First-principles data

Q: What does MACE-MPA-0 (machine-learned potential) give for copper(II) molybdate-III?
A: The volume is 12 Å³/atom.
Measurements on CuMoO4 (P-1) find a volume of 11.13 Å³/atom (diffraction).

Q: What does r²SCAN+rVV10 give for Ni2Se [Cmcm]?
A: The volume is 15 Å³/atom.

Q: What does LAK give for Ba4IrS6 [R-3c]?
A: The volume is 28 Å³/atom.

Task: estimate the r²SCAN+rVV10 result for B2SeS2 [I-42d] (spin-unpolarized).
Answer: volume 20 Å³/atom

Q: What does r²SCAN+U+rVV10 give for HgNiCl5 [C2/c]?
A: The volume is 23 Å³/atom.

Q: What does r²SCAN give for Ti5ZnIn2 [I4/mmm]?
A: The volume is 18 Å³/atom.

Q: What does r²SCAN+U give for Ba4Sm2Cu2O9 [P-4n2]?
A: The volume is 16 Å³/atom.
When it is measured, the volume is 16.50 Å³/atom (diffraction).

Task: estimate the r²SCAN result for Ac2H2TeSe [P-3m1].
Answer: volume 24 Å³/atom